DFT results

crystal, symmetry, system, functional, remark, result, experimental value
orthorhombic GeAsSe, Amm2, -, r²SCAN+rVV10, -, density 4.82 g/cm³; energy above competing phases 79 meV/atom; cohesive energy 3.40 eV/atom, GeAsSe (orthorhombic): density = 5.03 g/cm³ (calculated from X-ray cell)
Sn2SSe, Pmn21, "(100) surface, 8.2 Å film", PBE, -, calculated smallest direct gap 1.036 eV, -
tetragonal BaPd2Cd2, P4/mmm, -, r²SCAN, -, density 7.90 g/cm³; energy above competing phases 29 meV/atom; cohesive energy 2.98 eV/atom; states at Fermi level 0.34 per eV per atom, -
hexagonal CoIrB2, P-6m2, -, r²SCAN, -, volume 9.3 Å³ per atom, -
cubic K2PbCl6, Fm-3m, -, HSEsol, -, volume 28.4 Å³ per atom, -
trigonal RbBe2F5, P321, -, r²SCAN+rVV10, -, volume 13.8 Å³ per atom, RbBe2F5 (P1): volume = 14.31 Å³/atom (diffraction)
crystal of germanium grown at 900 °C with gallium impurities at a density of 10^19.9 cm⁻³, -, -, r²SCAN, -, log10 of the holes per cm³ 19.90; supersaturation -0.758 eV, -
tetragonal LaRe2Si2C, P4/mmm, non-spin-polarized, r²SCAN, -, bulk modulus 199 GPa, -
CsCl-type VRu, -, -, TPSS, -, volume 13.3 Å³ per atom, volume = 13.37 Å³/atom (diffraction)
monoclinic Cs2Zr3Se6, Cm, -, r²SCAN+rVV10, -, density 5.12 g/cm³; energy above competing phases 20 meV/atom; cohesive energy 4.87 eV/atom; states at Fermi level 0.41 per eV per atom, -
Li4CoRuO6, C2, -, r²SCAN+U, -, density 4.63 g/cm³; energy above competing phases 6 meV/atom, -
hexagonal AgIn, P-6m2, -, PBEsol, -, lowest optical phonon at the zone centre (negative if imaginary) 77.38 cm⁻¹; resistivity from phonons at 300 K (in the basal plane) 11.05 μΩ cm; resistivity from phonons at 300 K (along c) 10.88 μΩ cm; electron-phonon coupling constant λ 0.498; electrons' mean free path at 300 K 10.93 nm, -
trigonal Pd2CuSb, P3m1, -, WC, -, density of states within about 0.2 eV of the Fermi level 0.454 states/eV per atom; mean Fermi velocity 5.228 10⁵ m/s, -
triclinic La4Ti5Te3O24, P1, "neutral vacant O site (site 22 of 24), 36 atoms per supercell", PBE, -, largest shift of a host atom 0.652 Å, -
Ag2PSe3, P312, -, r²SCAN+D4, -, magnetic moment 0.00 μB per atom, -
antifluorite Na2O, -, -, HSE06@PBE, -, calculated band gap 3.51 eV, -
"crystal of SnS grown at anion share 1 and a temperature of 500 °C, with sodium doping of 10^20.11 per cm³", -, -, HSE (33% exact exchange) defect energies in mass action, -, log10 of the holes per cm³ 20.11; log10 of the compensating charge per cm³ 17.14; log10 of the solubility per cm³ 19.77; supersaturation 0.125 eV, -
tetragonal AlBP2, P-4m2, (110) plane strained biaxially by -0.75%, PBEsol, -, longitudinal speed of sound in a polycrystal 9.084 km/s; transverse speed of sound in a polycrystal 5.313 km/s; elastic Debye temperature 702.8 K, -
hexagonal Ba2Cd2I, P6_3/mmc, -, r²SCAN+rVV10, -, density 5.32 g/cm³; energy above competing phases 10 meV/atom; cohesive energy 2.60 eV/atom; states at Fermi level 0.55 per eV per atom, -
rhombohedral Eu2BN2Cl, R-3m, -, r²SCAN, the magnetic order is undecided, magnetic moment 2.33 μB per atom, -
Mg2Ni3B, R-3m, -, SevenNet-0 (machine-learned potential), -, volume 11.8 Å³ per atom, -
tetragonal BaCu2Ge2, I4/mmm, -, r²SCAN, -, density 6.78 g/cm³; energy above competing phases 37 meV/atom; cohesive energy 3.86 eV/atom; states at Fermi level 0.37 per eV per atom, -
monoclinic CaB2O4, C2, non-spin-polarized, r²SCAN, -, density 3.30 g/cm³; cohesive energy 6.57 eV/atom, "CaB2O4 (II, Pccn): density = 2.885 g/cm³ (high-pressure form made at 12-15 kbar)"
rhombohedral Fe2GaVO6, R3, -, r²SCAN+U, -, volume 10.1 Å³ per atom, -
hexagonal Tl2O, P6_3mc, -, r²SCAN+rVV10, -, calculated band gap 0.89 eV, -
Na2H(OH), R3m, -, r²SCAN, -, volume 14.6 Å³ per atom, -
rhombohedral NaN3, -, -, LDA, -, hole mass (harmonic mean over directions) 2.009 m_e, -
trigonal CaZn2AsP, P3m1, -, DD-RSH-CAM with spin-orbit coupling, -, calculated excess of the least direct gap over the band gap by DD-RSH-CAM 0.30 eV, -
tetragonal Rb2TaF7, P-4m2, -, PBE, -, volume 19.8 Å³ per atom, -
KSnSb, P63mc, -, PET-OMAD-S (machine-learned potential), without LO-TO splitting, highest zone-center phonon 169 cm⁻¹, -
tetragonal WTcRh2, P4/mmm, -, r²SCAN, -, magnetic moment 0.12 μB per atom, -
TaIr3, P63/mmc, -, r²SCAN, -, density 21.24 g/cm³; energy above competing phases 15 meV/atom; cohesive energy 8.07 eV/atom; states at Fermi level 0.33 per eV per atom, TaIr3 (Pm-3m): density = 20.6 g/cm³ (approximate)